Simulation summary

Formula	Symmetry	System	Method	Remark	Electronic heat capacity coefficient γ [mJ/(mol K²)]	experiment
Co2GaV	No. 221	-	PBEsol+DMFT	-	25.312	-
Br6MoNa2	No. 148	under uniaxial strain of -4.5% in the [11-20] direction, other dimensions fixed	PBEsol+DMFT	-	103.41	-
Hf4Ir4Co4ZnIn3	P-43m	-	PBEsol+DMFT	-	75.49	-
HfZrTi2C2N2	C2/m	-	PBEsol+DMFT	-	7.424	-
CoNi3	No. 187	(0001) biaxial strain, ε = +0.5%	PBEsol+DMFT	-	72.88	-
Al3Co2W	No. 123	-	PBEsol+DMFT	-	16.374	-
IrRu2	No. 187	-	PBEsol+DMFT	-	6.501	-
FeC2	Cmmm	on the lattice of FeB2	PBEsol+DMFT	-	10.728	-
marcasite-type NiSe2	Pnnm	-	PBEsol+DMFT	-	5.208	NiSe2 (Pa-3): Sommerfeld coefficient 8.49 mJ/(mol K²) (by heat capacity)
Sc5Rh4Pd	P4/mmm	-	PBEsol+DMFT	-	9.81	-
Al3CoTi2	No. 194	-	PBEsol+DMFT	-	42.486	-
AgHf3Mn2	No. 123	-	PBEsol+DMFT	-	16.518	-
BaCo2Si	No. 194	ε_biax = -3.6% in the (0001) plane, all other strains zero	PBEsol+DMFT	-	15.332	-
TaWCo4	P-3m1	-	PBEsol+DMFT	-	28.992	-
GeHfNi	No. 186	-	PBEsol+DMFT	-	1.974	-
C2Cr3N2Ti5	No. 5	with the lattice vectors of Ti5Mo3C2N2	PBEsol+DMFT	-	65.22	-
Ni3RhSe8	No. 164	freestanding sheet, 1L	PBEsol+DMFT	-	6.42	-
CoIr5	No. 189	(10-10)-oriented surface, 16.1 Å thick	PBEsol+DMFT	not the ground state	25.842	-
AlPt5Ti4	No. 123	with the lattice vectors of Ti4Ru5Al	PBEsol+DMFT	-	30.36	-
Nb6W	R-3	-	PBEsol+DMFT	-	21.504	-
HfN3TiV	No. 156	(0001) biaxial strain, ε = -1.6%	PBEsol+DMFT	-	15.558	-
CrMn2Ti2W	No. 99	1/1 superlattice	PBEsol+DMFT	-	8.358	-
Ru2PtAl3	Cmmm	(010) surface, 12.6 Å film	PBEsol+DMFT	-	5.646	-
Co3NiCu2	Amm2	-	PBEsol+DMFT	-	146.40	-